Within r2SCAN, BaO3Pb2 (space group R-3m, #166) is found to have an electron DOS mass of 0.73 mₑ, an electron effective mass in the lightest direction of 0.36 mₑ, an electron effective mass in the heaviest direction of 0.56 mₑ, a vertical energy gap from the conduction band edge to the next band up of 0.00 eV, a hole DOS mass of 0.46 mₑ and a lowest hole effective mass in any crystal direction of 0.33 mₑ.
c-BN was studied in rev-vdW-DF2, where its mean atomic volume equals 5.9 Å^3/atom. In experiments on it, the volume is 5.91 Å³/atom (diffraction).
Ca3GeSe4 (space group Pmn21, #31) was studied in r2SCAN+rVV10, where its ΔHf equals -1.78 eV per atom.
K2Na(SCN)3 (space group R3) was studied in r2SCAN (remark: without LO-TO splitting), where its maximum zone-center phonon frequency (no LO-TO splitting) equals 2126 cm^-1.
Within r2SCAN+rVV10, Pb7O(BO3)(CO3)3(OH)3 (space group P63mc, #186) is found to have a maximum n⁷p²/(ρv) for Brillouin scattering of 304.9 10⁻⁹ m² s/kg, a pressure dependence of the mean index of refraction d⟨n⟩/dP of 23.50 10⁻³ per GPa, a largest stress-optical coefficient of 8.4 per TPa and a maximum acousto-optical figure of merit n⁶p²/(ρv³) for longitudinal sound waves of 41.3 10⁻¹⁵ s³/kg.
Within PET-MAD-S 1.6 (machine-learned potential), anti-NiAs-type NNb (+1.2% (0001) biaxial strain) is found to have a mean atomic volume of 10.9 Å^3/atom. Measurements on unstrained NNb (P63/mmc) find a volume of 10.55 Å³/atom (diffraction).
C2TaZr (space group P4/mmm, #123) (m/n superlattice, m = 1, n = 1) was studied in PBEsol, where its ħω_p (directional average) equals 6.363 eV, its Drude ħω_p (ab-plane component) equals 6.252 eV, its unscreened plasma frequency along c equals 6.579 eV, its ρ × λ (directional average) equals 9.845 10⁻¹⁶ Ω m², its resistivity–mean free path product in the basal plane equals 10.17 10⁻¹⁶ Ω m² and its ρ0 × λ (∥ c) equals 9.252 10⁻¹⁶ Ω m².
A 2D form of BiSe4Ta (space group P2/m, #10) (N = 2 layers) was studied in PBE+D3(BJ), where its energy of cleavage equals 0.43 J m⁻².